Calculations on wurtzite BeO with r2SCAN meta-GGA yield an isotropically averaged linear thermal expansion coefficient (TEC) at 300 K of 4.553 ppm/°C, a Grüneisen γ(300 K) of 0.977, a Cp (300 K) of 25.72 J/(mol K) and an entropy at 298.15 K of 13.826 J/(mol K). As measured, BeO (P63mc) has a linear thermal expansion coefficient of 9 10⁻⁶/K (mean value), a Grüneisen parameter of 1.27, a heat capacity of 6.11 cal/(mol K) (α, 298 K) and a standard entropy of 14 J/(mol K) (298.15 K, evaluated compilation).
With DFT (PBEsol), we obtain for aluminum phosphide (AlP) (Cmc2_1) an isotropically averaged linear thermal expansion coefficient (TEC) at 300 K of 2.324 ppm/°C, a Grüneisen γ(300 K) of 0.361, a Cp (300 K) of 41.32 J/(mol K) and an entropy at 298.15 K of 43.04 J/(mol K). In experiments on AlP (zinc blende, F-43m), the linear thermal expansion coefficient is 4.5 10⁻⁶/K. In experiments on AlP (zincblende, F-43m), the heat capacity is 42 J/(mol K) (298.15 K) and the standard entropy is 47.3 J/(mol K) (298.15 K).
With DFT (PBEsol), we obtain for AgI (Fm-3m) an isotropically averaged linear thermal expansion coefficient (TEC) at 300 K of 31.06 ppm/°C, a Grüneisen γ(300 K) of 2.867, a Cp (300 K) of 53.36 J/(mol K) and an entropy at 298.15 K of 110.26 J/(mol K). In the lab, AgI (iodargyrite, P63mc) shows a standard entropy of 115.5 J/(mol K) (298 K). In the lab, AgI (phase not stated) shows a heat capacity of 56.82 J/(mol K) (298 K). In the lab, AgI (zincblende, F-43m) shows a linear thermal expansion coefficient of -2.5 10⁻⁶/K (300 K).
Calculations on A15 Mo3Al (Pm-3n) with r2SCAN meta-GGA yield an isotropically averaged linear thermal expansion coefficient (TEC) at 300 K of 5.822 ppm/°C, a Grüneisen γ(300 K) of 1.675, a Cp (300 K) of 91.28 J/(mol K) and an entropy at 298.15 K of 100.68 J/(mol K). In the lab, Mo3Al (Pm-3n) shows a linear thermal expansion coefficient of 8 10⁻⁶/K (approximate).
With r2SCAN meta-GGA, we obtain for B2 FeSi (under 6 GPa) an isotropically averaged linear thermal expansion coefficient (TEC) at 300 K of 7.388 ppm/°C, a Grüneisen γ(300 K) of 1.938, a Cp (300 K) of 41.38 J/(mol K) and an entropy at 298.15 K of 35.08 J/(mol K). When FeSi (P213) at ambient pressure is measured, the linear thermal expansion coefficient is 13 10⁻⁶/K (298 K), the heat capacity is 47.8 J/(mol K) (298.16 K) and the standard entropy is 11 cal/(mol K) (298 K).
Calculations on indium bismuth phosphide (In4Bi3P) (P-43m) with r2SCAN meta-GGA yield an isotropically averaged linear thermal expansion coefficient (TEC) at 300 K of 5.296 ppm/°C, a Grüneisen γ(300 K) of 0.574, a Cp (300 K) of 193.20 J/(mol K) and an entropy at 298.15 K of 366.56 J/(mol K).
With DFT (PBEsol), we obtain for yttrium titanium boride (Y3TiB8) (P6/mmm) an isotropically averaged linear thermal expansion coefficient (TEC) at 300 K of 6.197 ppm/°C, a Grüneisen γ(300 K) of 1.294, a Cp (300 K) of 210.5 J/(mol K) and an entropy at 298.15 K of 168.6 J/(mol K).
Calculations on gallium nitride (GaN) (Cmc2_1) with DFT (PBEsol) yield an isotropically averaged linear thermal expansion coefficient (TEC) at 300 K of 3.739 ppm/°C, a Grüneisen γ(300 K) of 0.814, a Cp (300 K) of 35.64 J/(mol K) and an entropy at 298.15 K of 33.00 J/(mol K). When GaN (P63mc) is measured, the heat capacity is 36 J/(mol K) and the standard entropy is 36.5 J/(mol K) (powder, 298 K, heat-capacity calorimetry). When GaN (hexagonal, P63mc) is measured, the linear thermal expansion coefficient is 5.59 10⁻⁶/K (used for in-plane mismatch).
With DFT (PBEsol), we obtain for the Pd-Al-In compound Pd2AlIn3 (Pn-3m) an isotropically averaged linear thermal expansion coefficient (TEC) at 300 K of 13.27 ppm/°C, a Grüneisen γ(300 K) of 1.962, a Cp (300 K) of 149.22 J/(mol K) and an entropy at 298.15 K of 238.38 J/(mol K).
Calculations on ilmenite-type MgGeO3 (R-3) with r2SCAN meta-GGA yield an isotropically averaged linear thermal expansion coefficient (TEC) at 300 K of 6.843 ppm/°C, an in-plane (⊥ c) coefficient of linear thermal expansion at 300 K of 6.085 ppm/°C, a linear thermal expansion coefficient parallel to the c axis at 300 K of 8.359 ppm/°C, a Grüneisen γ(300 K) of 1.296, a Cp (300 K) of 88.05 J/(mol K) and an entropy at 298.15 K of 67.40 J/(mol K). Measurements on it find a linear thermal expansion coefficient of 7.77 10⁻⁶/K (333 K, X-ray powder diffraction) and a linear thermal expansion coefficient of 6.84 10⁻⁶/K (in the basal plane, 315 K, X-ray powder diffraction). Measurements on MgGeO3 (phase not stated) find a standard entropy of 70.5 J/(mol K) (298 K).
With PET-OMAD-S (machine-learned potential), we obtain for GaSb-I an isotropically averaged linear thermal expansion coefficient (TEC) at 300 K of 6.822 ppm/°C, a Grüneisen γ(300 K) of 0.707, a Cp (300 K) of 47.88 J/(mol K) and an entropy at 298.15 K of 78.46 J/(mol K). In the lab, GaSb (F-43m) shows a linear thermal expansion coefficient of 6.9 10⁻⁶/K (zincblende, 300 K), a Grüneisen parameter of 0.75 (high-temperature value, thermal expansion), a heat capacity of 48.5 J/(mol K) (298.15 K) and a standard entropy of 18.18 cal/(mol K) (298.15 K).
Calculations on zircon-type YPO4 with PET-OMAD-S (machine-learned potential) yield an isotropically averaged linear thermal expansion coefficient (TEC) at 300 K of 4.670 ppm/°C, an in-plane (⊥ c) coefficient of linear thermal expansion at 300 K of 4.259 ppm/°C, a linear thermal expansion coefficient parallel to the c axis at 300 K of 5.490 ppm/°C, a Grüneisen γ(300 K) of 0.826, a Cp (300 K) of 101.22 J/(mol K) and an entropy at 298.15 K of 94.68 J/(mol K). As measured, YPO4 (I41/amd) has a linear thermal expansion coefficient of 6.2 10⁻⁶/K (zircon, 293 to 1273 K, dilatometer), a linear thermal expansion coefficient of 5.4 10⁻⁶/K (xenotime, high-temperature XRD), a linear thermal expansion coefficient of 6 10⁻⁶/K (zircon, along c, 293 to 1293 K, high-temperature XRD), a heat capacity of 103.81 J/(mol K) (298 K) and a standard entropy of 93.84 J/(mol K) (298.15 K, experimental value quoted from Gavrichev et al. 2010).